DFT results

With DFT-r2SCAN, we obtain for Ru1 Sn1 Y1 (P4/nmm) a G-modulus of 41.4 GPa, a Young modulus of 108 GPa, a Poisson's ratio of 0.30, a crystal density of 7.50 g/cm3, a bulk modulus of 88.6 GPa and a universal elastic anisotropy index of 1.8.

With DFT-r2SCAN, we obtain for V4SiC2 (Cmcm) a G-modulus of 127 GPa, a Young modulus of 324 GPa, a Poisson's ratio of 0.28, a crystal density of 5.59 g/cm3, a bulk modulus of 242 GPa and a universal elastic anisotropy index of 0.74.

Calculations on H2 O10 U3 (P-1) with DFT-r2SCAN yield a G-modulus of 26.8 GPa, a Young modulus of 69.7 GPa, a Poisson's ratio of 0.30, a crystal density of 6.72 g/cm3, a bulk modulus of 52.3 GPa and a universal elastic anisotropy index of 3.2.

Calculations on Ca1 Zn9 Zr2 (R-3m) with DFT-r2SCAN yield a G-modulus of 54.7 GPa, a Young modulus of 137 GPa, a Poisson's ratio of 0.25, a crystal density of 6.72 g/cm3, a bulk modulus of 92.8 GPa and a universal elastic anisotropy index of 0.01.

With DFT-r2SCAN, we obtain for Mg8 Sc1 (I4/mmm) a G-modulus of 19.4 GPa, a Young modulus of 50.4 GPa, a Poisson's ratio of 0.30, a crystal density of 1.94 g/cm3, a bulk modulus of 41.7 GPa and a universal elastic anisotropy index of 5.5.

With r2SCAN+rVV10, we obtain for Mg1 Sb1 Sn4 (P6/mmm) a G-modulus of 21 GPa and a Young modulus of 57 GPa.

With DFT-r2SCAN, we obtain for Y5NbMo2O16 (P2/c) a G-modulus of 55 GPa and a Young modulus of 144 GPa.

With DFT-r2SCAN, we obtain for Pt6 Rh2 Ru1 (C2/m) a G-modulus of 102 GPa, a Young modulus of 270 GPa, a Poisson's ratio of 0.33, a crystal density of 18.4 g/cm3, a bulk modulus of 259 GPa and a universal elastic anisotropy index of 0.23.

With DFT-r2SCAN, we obtain for Fe2 In9 Sr1 (P6/mmm) a G-modulus of 25.1 GPa, a Young modulus of 64.3 GPa, a Poisson's ratio of 0.28, a crystal density of 7.11 g/cm3, a bulk modulus of 48.9 GPa and a universal elastic anisotropy index of 0.27.

With DFT-r2SCAN, we obtain for Ag2 Au1 Mn1 (I4/mmm) a G-modulus of 35.0 GPa, a Young modulus of 95.1 GPa, a Poisson's ratio of 0.36, a crystal density of 11.5 g/cm3, a bulk modulus of 113 GPa and a universal elastic anisotropy index of 2.2.

Calculations on Ba3As2P (P-62m) with r2SCAN+rVV10 yield a G-modulus of 18.9 GPa, a Young modulus of 48.8 GPa, a Poisson's ratio of 0.29, a crystal density of 4.72 g/cm3, a bulk modulus of 39.1 GPa and a universal elastic anisotropy index of 0.28.

With DFT-r2SCAN, we obtain for Al2 Fe2 Ir1 Rh1 Ti2 (P-4m2) a G-modulus of 140 GPa, a Young modulus of 346 GPa, a Poisson's ratio of 0.24, a crystal density of 8.84 g/cm3, a bulk modulus of 221 GPa and a universal elastic anisotropy index of 0.00.

With r2SCAN+U, we obtain for B-phase VO2 a G-modulus of 63 GPa and a Young modulus of 169 GPa.

Calculations on Cu3Ag (C2/m) with DFT-r2SCAN yield a G-modulus of 38.2 GPa, a Young modulus of 105 GPa, a Poisson's ratio of 0.37, a crystal density of 9.56 g/cm3, a bulk modulus of 139 GPa and a universal elastic anisotropy index of 5.4.

With r2SCAN+rVV10, we obtain for In1 N1 Sr2 Zn1 (P21/m) a G-modulus of 18.2 GPa, a Young modulus of 47.6 GPa, a Poisson's ratio of 0.31, a crystal density of 4.84 g/cm3, a bulk modulus of 40.6 GPa and a universal elastic anisotropy index of 0.70.

With r2SCAN+U, we obtain for layered LiFeO2 (R-3m) a G-modulus of 79.2 GPa, a Young modulus of 198 GPa, a Poisson's ratio of 0.25, a crystal density of 4.30 g/cm3, a bulk modulus of 127 GPa and a universal elastic anisotropy index of 1.3. Experimentally, LiFeO2 (cubic, Fm-3m) has a density of 4.368 g/cm³ (single crystal). Experimentally, LiFeO2 (disordered rock salt, Fm-3m) has a bulk modulus of 152.8 GPa (300 K, synchrotron powder XRD).